First-principles data

Calculations on Sr2CoNbO6 (Fm-3m) with r2SCAN+U yield a volume of 12 Å³/atom.

Calculations on YZrI6 (P-62m) with r2SCAN+rVV10 yield a volume of 41 Å³/atom.

With PBEsol, we obtain for wurtzite ZnSe a volume of 22 Å³/atom. In the lab, ZnSe (P63mc) shows a volume of 22.39 Å³/atom (diffraction).

Calculations on CaSn₂Sb₂ (P-3m1) with r²SCAN yield a volume of 32 Å³/atom.

With PBE, we obtain for D019 VCo₃ a volume of 11 Å³/atom. Experiment gives VCo3 (P6/mmm) a volume of 11.21 Å³/atom (diffraction).

Calculations on Ge₂BrCl₇ (Pm) with rev-vdW-DF2 yield a volume of 30 Å³/atom.

Calculations on RbNaPb₂Te₃ (R3m) with r²SCAN yield a volume of 37 Å³/atom.

Calculations on WNbMo₂ (P2/m) with r²SCAN yield a volume of 16 Å³/atom.

With PBE, we obtain for ScPbSe₂ (P4/mmm) a volume of 25 Å³/atom.

Calculations on Ba3Fe2O6 (Cm) with r²SCAN yield a volume of 20 Å³/atom.

With r²SCAN, we obtain for IrIn₃ (Pnma) a volume of 21 Å³/atom.

With r2SCAN+rVV10, we obtain for NaAgMgTe₂ (Pmc2₁) a volume of 29 Å³/atom.

With r²SCAN, we obtain for rock-salt SrSe (Fm-3m) a volume of 31 Å³/atom. When it is measured, the volume is 30.23 Å³/atom (diffraction).

Calculations on IrSbTe (P2₁3) with r²SCAN yield a volume of 22 Å³/atom.

With PBEsol, we obtain for HfZr₂N₃ (Immm) a volume of 12 Å³/atom.

With r2SCAN+rVV10, we obtain for Cs₃PtGe₄ (P4₂/mcm) a volume of 39 Å³/atom.

Calculations on LiRuAl₂ (Fm-3m) with PBEsol yield a volume of 13 Å³/atom.

With PBEsol, we obtain for Zr2CuP (P21/m) a volume of 18 Å³/atom.

With PBE, we obtain for rhombohedral Sb (R-3m) (+1% (0001) biaxial strain) a volume of 33 Å³/atom. Experiment gives unstrained Sb (R-3m) a volume of 30.14 Å³/atom (diffraction).

Calculations on Mn₂CuGa (F-43m) with r2SCAN+rVV10 yield a volume of 13 Å³/atom.

With PBEsol, we obtain for Bi₂O₂Se (I4/mmm) (+2.25% (001) biaxial strain) a volume of 19 Å³/atom. In the lab, unstrained Bi2O2Se (I4/mmm) shows a volume of 18.49 Å³/atom (diffraction).

Calculations on LiBaAs (P-6m2) with r2SCAN+rVV10 yield a volume of 27 Å³/atom.

Calculations on SnGeSSe (R3m) (-1.5% biaxial strain in the (0001) plane) with PBEsol yield a volume of 22 Å³/atom.

With r2SCAN+rVV10, we obtain for BaCdSbP (P4/nmm) a volume of 28 Å³/atom.

Calculations on SrHPO₄ (P1) with r2SCAN+rVV10 yield a volume of 12 Å³/atom.

With r2SCAN+rVV10, we obtain for ZnInGaTe4 (I-4) a volume of 32 Å³/atom.

Calculations on Re₆OsB₃ (P6₃mc) with r²SCAN yield a volume of 12 Å³/atom.

With PBEsol, we obtain for Mg₃NbN (P-3m1) a volume of 17 Å³/atom.

With revTPSS, we obtain for GaAs a volume of 23 Å³/atom. Measurements on it find a volume of 22.59 Å³/atom (diffraction).

With r2SCAN+rVV10, we obtain for CsZr₂P₃ (P-3m1) a volume of 24 Å³/atom.

With r²SCAN, we obtain for Ba₆AuInN₂ (Amm2) a volume of 33 Å³/atom.

Calculations on KCrO₂ (R-3m) with r2SCAN+U yield a volume of 12 Å³/atom. Measurements on KCrO2 (R-3m) find a volume of 11.97 Å³/atom (diffraction).